amorphous In–As–Se (17 at.% In, 29 at.% As and 54 at.% Se)
functional: r²SCAN+rVV10
remark: a learned potential made the glass; this method failed its lab check; its conductivities tend to be low
Allen-Feldman thermal conductivity at 300 K: 0.166 W m-1 K-1
D_th at 300 K: 0.118 mm²/s

La2Pd4GeSi3 [P-4m2]
functional: r2SCAN
remark: metallic, and in good metals electrons carry most of the heat
Pugh ratio (K/G): 2.66
speed of sound (longitudinal): 4.95 km/s
transverse speed of sound: 2.48 km/s
mean sound velocity v_m: 2.78 km/s
Debye characteristic temperature: 312 K
κ_min: 0.78 W m-1 K-1

AgBiSe2 [Fdd2]
functional: r²SCAN+rVV10
silver 4d occupation number per atom: 9.9
centroid of the occupied Ag 4d PDOS (E_VBM = 0): -3.48 eV
bismuth 6s occupation number per atom: 1.9
centroid of the occupied Bi 6s PDOS (E_VBM = 0): -10.90 eV
bismuth 6p occupation number per atom: 2.4
selenium 4p occupation number per atom: 4.7

NbSn4V [I4/mcm]
functional: r2SCAN
first-neighbor distance r(Nb–V): 2.83 Å
first-neighbor distance r(V–Sn): 2.88 Å

Mn(N2H5)Cl3·2H2O [P21/c]
functional: r²SCAN+U+rVV10
nitrogen 2p occupation number per atom: 3.8
centroid of the occupied N 2p PDOS (E_VBM = 0): -7.36 eV
hydrogen 1s occupation number per atom: 0.4
centroid of the occupied H 1s PDOS (E_VBM = 0): -7.76 eV
manganese 3d occupation number per atom: 5.2
centroid of the occupied Mn 3d PDOS (E_VBM = 0): -2.20 eV

Ag6SbAsS6 [R3]
functional: r²SCAN with spin–orbit coupling
intrinsic thermopower at 600 K: -101 μV K⁻¹
intrinsic thermopower at 900 K: -28 μV K⁻¹

Sr6Ag3AlSn2 [C2]
functional: MACE-MPA-0 (machine-learned potential)
isotropic shear modulus μ (Hill approximation): 10.97 GPa
Hill-averaged Young's modulus: 28.42 GPa
largest normal-mode wavenumber at the simulation cell's Brillouin-zone center: 210.4 cm^-1
energy of mixing ΔE_mix (reference states: Sr2AgAl and Sr2AgSn, both in space group Amm2): -0.773 meV atom⁻¹
Poisson's ratio from the Hill-averaged bulk and shear moduli: 0.296
polycrystalline P-wave velocity: 2.882 km/s

HgGeSb2 [R-3m], on the lattice of InGeSb2
functional: HSE06
N(E) within ~0.2 eV of E_F: 0.449 states/eV per atom
Fermi velocity averaged over the Fermi surface: 10.62 10⁵ m/s

C2Nb2Zr [C2/c]
functional: PBEsol
shear modulus of elasticity: 116 GPa
E-modulus: 294 GPa

Ga5NAs3Sb [R3m]
functional: PBEsol
volume per atom: 21.5 Å3/atom

BNi2 [I4/mcm]
functional: BLYP
a: 5.021 Å
unit-cell parameter c: 4.382 Å
lab value: a = 4.991, c = 4.247 Å (XRD)

MgRh3B [P63/mmc]
functional: r2SCAN
rhodium 4d occupation number per atom: 8.4
E_F-referenced center of mass of the occupied Rh 4d partial DOS: -2.65 eV
boron 2p occupation number per atom: 2.3
E_F-referenced center of mass of the occupied B 2p partial DOS: -5.08 eV

S5Ti [Cmcm]
functional: r²SCAN+rVV10
density of states at the Fermi energy: 0.005 per eV per atom

Cu3La2Rh [Pmm2]
functional: r2SCAN
remark: metallic, and in good metals electrons carry most of the heat
Pugh ratio (K/G): 5.67
speed of sound (longitudinal): 3.62 km/s
transverse speed of sound: 1.37 km/s
mean sound velocity v_m: 1.55 km/s
Debye characteristic temperature: 168 K
κ_min: 0.47 W m-1 K-1

BrINbSe2 [P-1]
functional: r²SCAN+rVV10
I NQCC (absolute value): 657 MHz
highest pure quadrupole resonance frequency of iodine: 180 MHz
electric field gradient V_zz at Br: -25.3 ×10²¹ V/m²
electric field gradient asymmetry η at the bromine nucleus: 0.90
Br NQCC (absolute value): 189 MHz
highest pure quadrupole resonance frequency of bromine: 106 MHz

BaMnO8S2 [C2/m]
functional: r²SCAN+U
E(VB) − E(VB−1) in the spin channel of the valence-band maximum: 0.11 eV

Li6CrBr8 [I4/mmm]
functional: r²SCAN+U
ΔE_f: -1.58 eV/atom

Cr2LaO8Tl [P4/nnc]
functional: r2SCAN
lanthanum 4f occupation number per atom: 0.2
centroid of the occupied La 4f PDOS (E_VBM = 0): -1.91 eV
chromium 3d occupation number per atom: 3.9
centroid of the occupied Cr 3d PDOS (E_VBM = 0): -3.66 eV
oxygen 2p occupation number per atom: 4.6
centroid of the occupied O 2p PDOS (E_VBM = 0): -2.05 eV

Br6K2LaRb [R3], (0001) biaxial strain, ε_∥ = +1%, ε_⊥ = 0
functional: r2SCAN
strain energy E_s: 0.825 meV atom⁻¹
average in-plane normal stress (+ tensile, − compressive): 0.310 GPa

Y2Cu5Zn5 [Pmmm]
functional: r2SCAN
Im ε_inter at ħω = 3 eV: 7.0
Im ε_inter at ħω = 5 eV: 7.9

Co4MnNb [F-43m]
functional: r2SCAN
optical reflectivity R at 450 nm: 55 %
optical reflectivity R at 550 nm: 56 %
optical reflectivity R at 633 nm: 60 %
optical reflectivity R at 650 nm: 60 %

AlF6Na2Tl [R3]
functional: r2SCAN
ΔE_f: -3.13 eV/atom

AgGaSeTe [Cc]
functional: HSE06
calculated E_g^dir: 1.244 eV

AsBi2Zr3 [Cmcm], lattice parameters set to Zr3Bi2Sb values
functional: PBEsol
elastic-constant Debye temperature T_D: 284.5 K